KPtTeO6 (P312) / HSE / calculated smallest direct band-gap energy E_g,dir 1.15 eV
calcite-type VBO3 (R-3c) / HSE / calculated smallest direct band-gap energy E_g,dir 2.90 eV / ρ_calc 4.08 g/cm3 / E_compound − E_competing phases -32 meV atom⁻¹
Ba₂TeO₅ (C2) / r²SCAN / calculated smallest direct band-gap energy E_g,dir 3.46 eV / calculated band gap with SOC 2.98 eV
Ga₂Te₅ (I4/m) / HSE / calculated smallest direct band-gap energy E_g,dir 1.56 eV / calculated band gap with SOC 1.45 eV / calculated spin-orbit-corrected direct band-gap energy 1.49 eV [observed: Ga2Te5 (I4/m): smallest direct gap 1.36 eV (film, optical absorption corrected for scattering)]
ordered Sr₀.₂Ca₀.₈O (C2/m) / r²SCANh / calculated smallest direct band-gap energy E_g,dir 5.24 eV / calculated band gap with SOC 4.93 eV / ρ_calc 3.78 g/cm3 / E_compound − E_competing phases 20 meV atom⁻¹
C₂H₉FeNO₇P₂ (P1̄) / r²SCAN+U+rVV10 / calculated smallest direct band-gap energy E_g,dir 3.55 eV
AgSCl (Cm) / HSE / calculated smallest direct band-gap energy E_g,dir 1.18 eV / calculated band gap with SOC 0.52 eV
Zn₃Sb₂P₄ (P2) / r²SCAN+rVV10 / calculated smallest direct band-gap energy E_g,dir 0.80 eV
OsGaP (Aea2) / HSE / calculated smallest direct band-gap energy E_g,dir 0.29 eV
CeTiSbO₆ (P312) / HSE / calculated smallest direct band-gap energy E_g,dir 2.49 eV
La₃CeO₄Se₃ (Amm2) / HSE / calculated smallest direct band-gap energy E_g,dir 1.90 eV
Li₂AcNpF₈ (I4̄) / HSE / calculated smallest direct band-gap energy E_g,dir 4.08 eV
Tl₂CaMnCl₆ (R3̄) / HSE / calculated smallest direct band-gap energy E_g,dir 5.17 eV / calculated band gap with SOC 4.81 eV
NaAuS₄O₁₄ (P2₁/c) / r²SCAN / calculated smallest direct band-gap energy E_g,dir 2.40 eV / calculated band gap with SOC 2.42 eV
CaSeO₃ (P2₁/c) / HSE / calculated smallest direct band-gap energy E_g,dir 5.95 eV / calculated band gap with SOC 5.66 eV
RbCeNiSe₃ (Cmcm) / HSE / calculated smallest direct band-gap energy E_g,dir 1.18 eV
TlCuCd2As2Se6 (I-42m) / HSE / calculated smallest direct band-gap energy E_g,dir 1.80 eV
CuAsOSe (P2₁) / HSE / calculated smallest direct band-gap energy E_g,dir 1.70 eV / calculated band gap with SOC 1.64 eV
Ca2LaRuO6 (Pc) / HSE / calculated smallest direct band-gap energy E_g,dir 2.89 eV
Hg3Se2Br2 (C2/m) / revPBE (remark: it relaxed far from the starting structure) / calculated smallest direct band-gap energy E_g,dir 1.88 eV [observed: band gap 2.22 eV (direct)]
AgNO₃ (P2₁2₁2) / HSE / calculated smallest direct band-gap energy E_g,dir 3.86 eV / calculated band gap with SOC 3.84 eV
BaAl₂Se₄ (P4/nbm) / HSE / calculated smallest direct band-gap energy E_g,dir 4.07 eV / calculated band gap with SOC 3.74 eV / calculated spin-orbit-corrected direct band-gap energy 3.92 eV
FeP₅O₁₅ (P2₁/m) / HSE / calculated smallest direct band-gap energy E_g,dir 2.51 eV
C₁₆H₃₈N₄O₄ (P1̄) / HSE / calculated smallest direct band-gap energy E_g,dir 7.16 eV / calculated band gap with SOC 7.14 eV